First-principles data

We ran r²SCAN on ScP₂O₇ (space group P2₁, monoclinic) and found that its hole effective mass mh* at 4° from [100] is 2.6 mₑ, its hole effective mass along the b axis is 6.5 mₑ and its hole effective mass at 4 degrees from the direction perpendicular to the ab plane is 32 mₑ.
We ran r²SCAN on V₂RuSi (space group Ama2, orthorhombic) and found that its perceptual lightness L* is 82, its a* value is 0.00, its b* value is 2 and its CIE 1976 a,b chroma is 2.
We ran r²SCAN on U6Fe16Si7 (space group Fm-3m) and found that its ΔHf is -0.21 eV per atom.
We ran r2SCAN+D3 on monoclinic CrCl₃ (remark: D3 may have made this false) and found that its atomic volume is 22.2 Å^3/atom. Experiment gives CrCl3 (P3212) a volume of 22.60 Å³/atom (diffraction).